Computed values

Ag2ZnGeS4 in Pc / PET-OMAD-S+D3(BJ) (machine-learned potential) / cell volume per atom: 20.2 Å³ per atom
Ti2Rh3Zn2 in C2/m / r²SCAN / magnitude of CQ(Zn): 11.8 MHz / highest NQR transition frequency for Zn: 3.20 MHz
YbNi2F8 in C2 / r²SCAN+U / formation energy relative to the convex hull: 91 meV/atom / theoretical density: 5.73 g/cm^3 / energy of formation including the spin-orbit interaction: -2.727 eV/atom
WC-type NbN / r²SCAN / bulk modulus: 332 GPa; vs observed: NbN (hexagonal epsilon-NbN, P63/mmc): bulk modulus 373.3 GPa (ceramic, 300 K, ultrasonic interferometry)
Na2NiOsO6 in P21/c / r²SCAN+U / splitting between the top valence band and the next same-spin band: 0.00 eV
Be2TeS in I-42d, Al on Be's site / HSE (remark: further charges may be stable) / (1-/1+) transition level above the valence band: 2.83 eV / (1-/1+) transition level below the conduction band: 0.16 eV
KIrSe2 in P-3m1 / r²SCAN / calculated Eg (direct): 1.450 eV
a-Ge0.26Se0.74 / r²SCAN+rVV10 (remark: a learned potential made the glass) / mass per unit volume: 4.14 g/cm^3
PbB4O7 in Pmn21 / r²SCAN / bulk modulus: 159 GPa
HfNiIr in Cmcm / r²SCAN / bare intraband plasma frequency ħω_p: 4.36 eV / smallest eigenvalue of the unscreened plasma frequency tensor: 4.30 eV / lowest plasmon energy: 15.45 eV / solar absorptance αs (opaque): 44 % / visible transmittance T_vis at a film thickness of 10 nm: 17 % / hyperbolic bandwidth: 0.00 eV
β-AlGaO3/β-Al0.25Ga1.75O3 heterostructure (substrate: β-Al0.25Ga1.75O3(010)) / a dielectric-dependent hybrid+SOC (remark: this method failed a lab check: barrier for holes) / valence band offset (β-AlGaO3 relative to β-Al0.25Ga1.75O3): -0.044 eV
LaNiSi2 in Cmcm / r²SCAN / mean La on-site force constant: 138 N/m / mean Ni on-site force constant: 135 N/m / mean Si on-site force constant: 122 N/m
Sr2NiSi in Amm2 / r²SCAN / electric field gradient Vzz at Ni: -5.35 ×10²¹ V/m² / EFG asymmetry (Ni): 0.40 / magnitude of CQ(Ni): 21.0 MHz / highest NQR transition frequency for Ni: 10.8 MHz / electric field gradient Vzz at Si: -4.85 ×10²¹ V/m² / EFG asymmetry (Si): 0.17
CaTi5O11 in Pnma / r²SCAN shifted to the HSE06 gap / photon energy at which the direct absorption coefficient reaches 1 μm⁻¹: 4.59 eV / calculated excess of the optical onset over the energy gap: 0.42 eV / photon energy at which the direct absorption coefficient reaches 10 μm⁻¹: 4.81 eV / α_dir(589 nm): 0.00 per μm / ideal solar cell efficiency for a 0.5 μm thick absorber with direct absorption only: 0.0 %
BaAg2Al4 in Cmmm / r²SCAN / ε2 at 0.5 eV excluding the intraband (Drude) term: 69 / ε2 at 0.75 eV excluding the intraband (Drude) term: 27 / ε2 at 1 eV excluding the intraband (Drude) term: 21 / ε2 at 1.25 eV excluding the intraband (Drude) term: 25 / ε2 at 1.5 eV excluding the intraband (Drude) term: 30 / ε2 at 2 eV excluding the intraband (Drude) term: 20
ordered Mg0.5Cd0.25Zn0.25O in Pm, +1.6% axial strain along [100] at fixed cross-section / PBEsol+D3 / total energy per atom referenced to zero strain: 1.523 meV/atom / σ (uniaxial, tension positive): 2.350 GPa
Sr2MgRhO6 in I4/m / r²SCAN shifted to the HSE06 gap / calculated excess of the optical onset over the energy gap: 0.33 eV / photon energy at which the direct absorption coefficient reaches 10 μm⁻¹: 1.64 eV / α_dir(589 nm): 58 per μm / ideal solar cell efficiency for a 0.5 μm thick absorber with direct absorption only: 24.5 %
tetragonal zinc tin phosphide (110) deposited on tetragonal copper gallium diselenide (110) / r²SCAN+rVV10 / work of separation W_sep: 1.56 J m-2 / shortest nearest-neighbor distance across the interface: 2.21 Å / interface dipole Δ: -0.0202 eV
SrAu2GeSe2S2 in C2 / HSE / calculated band gap: 1.45 eV
Cs2RuCl4F2 in I4/mmm / r²SCAN+rVV10 / largest on-site spin moment (sphere-integrated): 1.15 μ_B
Mg3AsN in P4/mbm / r²SCAN / Fröhlich α (electrons): 0.860 / e⁻ polaron binding energy: 38 meV / electron polaron effective mass: 0.36 m_0 / hole Fröhlich parameter αh: 1.01 / hole-polaron binding energy Eb: 45 meV / polaronic hole mass: 0.58 m_0
BiInO4 in Cmmm / HSE06 with spin-orbit coupling where it matters, at 300 K / HSE06 electron DOS mass: 0.15 m_0
Sc3Hf3FeBi2 in P-62m / r²SCAN / average QTAIM atomic volume of Sc: 13.3 Å3 / average QTAIM atomic volume of Hf: 21.0 Å3 / average QTAIM atomic volume of Fe: 26.2 Å3 / average QTAIM atomic volume of Bi: 37.8 Å3
full-Heusler LuPd2Sn / r²SCAN / heat of formation: -0.89 eV/atom
Sr2Cr3As2O2 in I-4m2 / MACE-MPA-0 (machine-learned potential) (remark: without LO-TO splitting) / highest optical phonon frequency at Γ: 457 cm^-1
Y2Mg3Pd2 in C2/m / r²SCAN / colour parameter L*: 83 / redness (a*): -1 / b* coordinate in CIELAB colour space: 8 / C* (CIELAB color): 8
a-As0.43S0.57 / r²SCAN+rVV10 (remark: a learned potential made the glass) / harmonic specific heat at 500 K: 0.476 kJ/(kg K) / harmonic specific heat at 600 K: 0.481 kJ/(kg K)
rhombohedral TlErS2(0001) deposited on orthorhombic barium titanate (100) / r²SCAN+rVV10 / work of separation W_sep: 0.272 J m-2 / shortest nearest-neighbor distance across the interface: 2.93 Å / interface dipole Δ: -0.254 eV
SrSnO3 in P4/mbm / r²SCAN / elastic stiffness constant C11: 265 GPa / elastic stiffness constant C12: 97.2 GPa / elastic stiffness constant C13: 108 GPa / elastic stiffness constant C33: 310 GPa / elastic stiffness constant C44: 98.2 GPa / elastic stiffness constant C66: 101 GPa
ScCrOSe2 in Pnma / r²SCAN / cell volume per atom: 17.4 Å³ per atom
ordered Mg0.5Zn0.5Te0.5Se0.5 in R3m / r²SCAN+rVV10 shifted to the HSE06 gap / refractive index at 589 nm (E ⊥ c): 2.61 / refractive index nc at 589 nm: 2.52
hcp Ni in P63/mmc, at 600 K / r²SCAN / third-order anharmonic force in classically sampled thermal configurations as a percent of the harmonic force: 25 / percent of heat-carrying phonon scattering due to four-phonon processes: 29 / coherences' conductivity κC as a percentage of total lattice thermal conductivity: 2